Computed values

compound, symmetry, case, experiment, theory, remark, result
CrFeY₂O₆ (111), "P2₁/c, monoclinic", "outermost layer O, subsurface 3 O", -, r2SCAN+U, -, filled surface-state position with respect to the VB maximum 0.27 eV; direction-averaged surface stress (tensile positive) 1.4 N/m
a-Hf₂₇.₇Zr₅.₇O₆₆.₇, -, -, -, r2SCAN+rVV10, a learned potential made the glass, high-frequency dielectric constant ε∞ 4.40; static permittivity εs 21.6
tetragonal MoBaO₄, -, -, "density = 5.01 g/cm³ (tetragonal, 298 K), bulk modulus = 56 GPa (scheelite, high-pressure synchrotron powder X-ray diffraction)", r2SCAN meta-GGA, -, G 25.7 GPa; E 67.9 GPa; Poisson's coefficient ν 0.32; ρ 4.91 g/cm3; bulk modulus of elasticity 63.0 GPa; AU 0.65
Ti₃Rh₅/GaN(101̄0) Schottky junction, -, -, -, r2SCAN with HSE06 band edges, this method failed its lab check, electron injection barrier 0.95 eV; hole injection barrier 2.21 eV
CaTiSbP₃O₁₂, "R3c, rhombohedral", -, -, r2SCAN meta-GGA, -, splitting of the top two valence bands 0.00 eV
AlBe₃H₉, "Cc, monoclinic", -, -, r2SCAN meta-GGA, -, Al 3p orbital occupancy per atom 1.5; Al 3p-band center vs. VBM (occupied states) -2.77 eV; H 1s orbital occupancy per atom 1.1; H 1s-band center vs. VBM (occupied states) -2.35 eV
Al₂Cu₃Pt₂, "R3m, rhombohedral", -, -, EAM (force field), doubtful: it relaxed to a cell whose proportions differ from the given one's by over 8%, wavenumber of the lowest-lying optical phonon at the Brillouin zone centre (negative if imaginary) 35.38 cm^-1
Ga₃Au₂PdMg₃, "P6̄2m, hexagonal", -, -, r2SCAN meta-GGA, -, DOS(EF) (with SOC) 0.32 per eV per atom